C3H5ClN2O (No. 14) was studied in r²SCAN+rVV10 shifted to the HSE06 gap, where its n(0) equals 1.70, its ε∞ equals 2.89, its index of refraction at 589 nm equals 1.73, its Δn(λ → ∞) equals 0.165, its birefringence value (Δn) at λ = 589 nm equals 0.176 and its Abbe number equals 38. Within r2SCAN, ordered Cs0.25Na0.75Li3GeO4 (No. 87) is found to have an atomic volume of 11.2 Å3/atom. Within r2SCAN, CaZrRh4 (No. 216) (remark: metallic, and in good metals electrons carry most of the heat) is found to have a B/G ratio of 2.37, a longitudinal wave velocity of 5.57 km s⁻¹, a transverse speed of sound of 2.90 km s⁻¹, an average elastic wave velocity vm of 3.24 km s⁻¹, a Debye temperature of 377 K and an amorphous limit of the lattice thermal conductivity of 0.96 W m-1 K-1. Within r2SCAN, β-tin (No. 141) (-1% strain applied along the [001] axis) is found to have an atomic volume of 27.5 Å3/atom. Measurements on unstrained Sn (I41/amd) find a volume of 27.06 Å³/atom (298 K, diffraction). Within r²SCAN+rVV10, Co(10-10)/monolayer WSi2N4 is found to have an unrelaxed work of separation W_sep of 0.567 J m⁻², a monolayer–substrate separation of 2.553 Å, a contact work function of 4.876 eV and a ΔE_vac on adding the sheet of -1.474 eV. Within r²SCAN with HSE06 band edges, S on O's site in TeSeO4 (Cc) (site 4a at 0.5 0.25 0.82) (remark: further charges may be stable) is found to have a no-phonon line energy for hole trapping by the defect in charge state -2 of 2.49 eV, a reorganization energy for hole capture by the q = -2 defect of 0.92 eV, an average vibrational quantum for hole capture by a center of charge -2 of 46 meV, a lower bound to the Huang-Rhys S factor for hole capture at a centre in charge state -2 of 20.2, a classical hole capture barrier (q = -2) of 0.67 eV and a free-to-bound emission peak (radiative hole capture, initial q = -2) of 1.57 eV. Within r²SCAN+U, Ba2VF8 (No. 12) is found to have an E_above_hull of 24 meV/atom and a mass density of 4.67 g cm⁻³. Holes in Zr2TiSnO8 (No. 3) was studied in r²SCAN + SOC, where its thermopower S with 1e+18 carriers/cm³ at 900 K equals 868 μV/K, its thermopower S with 1e+19 carriers/cm³ at 900 K equals 670 μV/K, its thermopower S with 1e+20 carriers/cm³ at 900 K equals 472 μV/K and its thermopower S with 1e+21 carriers/cm³ at 900 K equals 276 μV/K. TaPd (P4/nmm) (-1.6% uniaxial strain along [100]) was studied in HISS, where its N(E) within ~0.2 eV of EF equals 0.334 states/eV per atom, its mean Fermi speed equals 6.410 10⁵ m/s, its energy difference ΔE with respect to the unstrained lattice equals 2.379 meV/atom and its uniaxial stress (tension positive) equals -3.053 GPa. rutile ruthenium oxide (+1% isotropic strain within the (110) plane) was studied in MS-B86bl, where its N(E) within ~0.2 eV of EF equals 0.494 states/eV per atom, its energy difference ΔE with respect to the unstrained lattice equals 3.824 meV/atom and its average in-plane stress (σxx + σyy)/2 (tensile > 0) equals 6.229 GPa. CaAgScTe3 (No. 63) was studied in r²SCAN+rVV10, where its number of electrons in occupied 4d states per Ag atom equals 9.9, its Ag 4d-band center vs. VBM (occupied states) equals -4.86 eV, its number of electrons in occupied 3d states per Sc atom equals 1.7, its Sc 3d-band center vs. VBM (occupied states) equals -2.52 eV, its number of electrons in occupied 5s states per Te atom equals 1.8 and its Te 5s-band center vs. VBM (occupied states) equals -11.29 eV. Conduction electrons in B2 IrAl was studied in HSE06 + SOC, where its thermopower S with 1e+18 carriers/cm³ at room temperature equals -3 μV/K, its thermopower S with 1e+19 carriers/cm³ at room temperature equals -3 μV/K, its thermopower S with 1e+20 carriers/cm³ at room temperature equals -3 μV/K and its thermopower S with 1e+21 carriers/cm³ at room temperature equals -3 μV/K.